Compound	Symmetry	System	Theory	Remark	Result	measured
Fe8 Nb1 W3	#156	-	DFT-r2SCAN	-	field gradient Vzz (Nb) 0.09 ×10²¹ V/m²; field gradient's asymmetry (Nb) 0.00; quadrupole coupling size (Nb) 0.709 MHz; highest NQR line (Nb) 0.118 MHz	-
La1 O1 Sb1	#12	-	DFT-r2SCAN	-	field gradient Vzz (La) 2.34 ×10²¹ V/m²; field gradient's asymmetry (La) 0.03; quadrupole coupling size (La) 11.7 MHz; highest NQR line (La) 2.50 MHz; field gradient Vzz (Sb) -36.2 ×10²¹ V/m²; field gradient's asymmetry (Sb) 0.03	-
Ag4 Ge7 Na20 Pb1 Se28	#1	-	HSEsol	-	theoretical band gap 1.7 eV	-
YZrN2	R-3m	-	DFT-r2SCAN	-	highest mode slope 3.7 cm-1/GPa; highest mode Gruneisen parameter 1.47; least Gruneisen parameter of modes from 50 cm-1 1.47; bulk modulus 215 GPa	-
HoTl	Pm-3m	-	DFT-r2SCAN	-	bulk modulus 63 GPa	-
dicalcium stannide (001) (Pnma)/zirconia(100) (Pca21)	-	-	r²SCAN+rVV10 with HSE06 band edges	-	valence offset (film less substrate) 4.85 eV; conduction offset (film less substrate) -0.270 eV	-
Ba2 Ca1 F1 O5 Sb1	#107	-	DFT-r2SCAN	-	density 5.78 g/cm³; energy above competing phases 13 meV/atom; cohesive energy 5.26 eV/atom	-
bismuth oxychloride (001) (P4/nmm)/tungsten carbide (10-10) (P-6m2) interface	-	-	r²SCAN+rVV10	an idealized interface; this method failed its lab check	inverse interface capacitance with frozen ions 6.7 m²/F; added equivalent oxide thickness with frozen ions 2.3 Å	-
C22H12F8N6NiO2	#2	-	r²SCAN+rVV10	-	quadrupole coupling size (O) 9.44 MHz; highest NQR line (O) 2.83 MHz	-
Au1 Rh5 Sc6	#65	-	DFT-r2SCAN	-	elastic constant (C11) 205 GPa; elastic constant (C12) 95.9 GPa; elastic constant (C13) 126 GPa; elastic constant (C22) 208 GPa; elastic constant (C23) 123 GPa; elastic constant (C33) 188 GPa	-
Ba1 In2 O4	#14	pair of Ba_In and In_Ba antisite defects, charge: 0	DFT-r2SCAN	-	energy to exchange two nearby atoms 0.89 eV	-
Cd2 Pb3 S8 Sn3	#25	under uniaxial strain of +0.5% in the [100] direction	r²SCAN0	-	theoretical smallest direct gap 0.880 eV	-
ordered In0.5Ga0.5O	#166	absolute temperature 300 K	DFT-r2SCAN	metallic, and in good metals electrons carry most of the heat; the lattice part leaves out scattering by electrons, so may be too high	lattice thermal conductivity within one 100 nm grain (a) 14 W/(m K); lattice thermal conductivity within one 100 nm grain (b) 14 W/(m K); lattice thermal conductivity within one 100 nm grain (c) 6.0 W/(m K)	-
δ-yttrium dihydride	#225	-	r²SCAN+D3(BJ)-ATM	-	energy of formation -0.8 eV per atom	formation enthalpy = -225 kJ/mol, or -0.777 eV per atom
Cu2MgSiSeS3	Cm	-	r²SCAN+rVV10	-	shear modulus 30 GPa; Young's modulus 80 GPa	-
La3Ru2Ag	P4/mmm	-	DFT-r2SCAN	-	field gradient Vzz (Ru) 2.59 ×10²¹ V/m²; field gradient's asymmetry (Ru) 0.00; quadrupole coupling size (Ru) 28.9 MHz; highest NQR line (Ru) 8.66 MHz; field gradient Vzz (Ag) 2.82 ×10²¹ V/m²; field gradient's asymmetry (Ag) 0.00	-
Hg1 In2 Se2 Te2	#5	In-site Zn (site 1 of 2), 1 of 10 replaced	DFT-PBEsol	-	substitution energy 0.6 eV	-
Al1 Ge2 Nd1 O7	#14	-	DFT-r2SCAN	-	electron mass (along b) 0.39 m_e; electron mass (at 10° from c) 0.41 m_e; electron mass (at 10° from the normal to the bc plane) 0.45 m_e	-
Mg3 Pd1 Ru2 Sn3	#189	-	DFT-r2SCAN	-	field gradient Vzz (Sn) 10.4 ×10²¹ V/m²; field gradient's asymmetry (Sn) 0.29	-
YAu4Mg2	I4/mmm	-	PET-OMAD-S (machine-learned potential)	-	lowest optical phonon at the zone centre (negative if imaginary) 54.23 cm⁻¹	-
Al1 Mg4 Pd1	#97	(100) facet, t_film = 10.1 Å	EAM (force field)	-	surface energy 0.6 J/m²	-
Bi2 Br1 Nd1 O4	#123	Nd antisite on the Bi site	r²SCAN with HSE06 band edges	Its formation energy is below zero at every Fermi level, so either the crystal takes up this defect in bulk, or a competing phase that would limit it isn't listed	unpaired electrons outside 4f shells (charge +3) 1; unpaired electrons outside 4f shells (charge +2) 0.00; unpaired electrons outside 4f shells (charge 0) 0.00	-
Co1 O6 Ru1 Ti1	#163	-	r²SCAN+U	-	electrons per atom (filled shells, Co 3d) 7.1; band centre from the Fermi level (filled shells, Co 3d) -3.06 eV; electrons per atom (filled shells, Ti 3d) 1.9; band centre from the Fermi level (filled shells, Ti 3d) -3.95 eV; electrons per atom (filled shells, Ru 4d) 5.5; band centre from the Fermi level (filled shells, Ru 4d) -4.69 eV	-
F1 Ge1 La1 N2	#63	under uniaxial strain of -2.4% in the [100] direction	PET-OMat-S (machine-learned potential)	without LO-TO splitting	top optical phonon 927 cm⁻¹	-
Ba3 Ca4	#139	-	DFT-r2SCAN	-	density 2.56 g/cm³	-
K3 S6 Ti1 Y2	#12	-	DFT-r2SCAN	-	mean electron mass 2.20 electron masses	-
wurtsalt ZnZrN2	-	-	DFT-r2SCAN	signs depend on the cell's orientation	piezoelectric strain coefficient (d15) 16.5 pC/N; piezoelectric strain coefficient (d22) -8.2 pC/N; piezoelectric strain coefficient (d31) 0.4 pC/N; piezoelectric strain coefficient (d33) -1.6 pC/N	-
Rh2 Se3	#60	-	DFT-r2SCAN	-	elastic constant (C44) 93.9 GPa; elastic constant (C55) 51.8 GPa; elastic constant (C66) 59.7 GPa	-
Mo(110) on Mo-ended SrMoO3(001) (cubic perovskite structure)	-	-	r²SCAN+rVV10	-	work of separation 3.26 J/m²; work of adhesion (at most twice the metal's surface energy) 3.26 J/m²; contact angle 92 degrees; spacing 1.88 Å	-
ordered Mg0.5Hg0.25Zn0.25S	#121	Zn-site Al	DFT-HSE06	further charges may be stable	transition level above valence band (+1/0) 2.75 eV; transition level below conduction band (+1/0) 0.04 eV	-
melt-quenched amorphous Y–O (40 at.% Y and 60 at.% O)	-	Cl in an interstitial position, arithmetic mean over sites	DFT-r2SCAN	the same calculation in HSE06 failed its lab check; a learned potential made the glass	transition level above valence band (0/-1) 0.42 eV; transition level above valence band (+1/-1) 0.57 eV	-
As1 Au1 Pd4	#12	-	DFT-r2SCAN	-	nearest neighbours (Pd–As) 2.42 Å; nearest neighbours (Au–As) 2.79 Å	-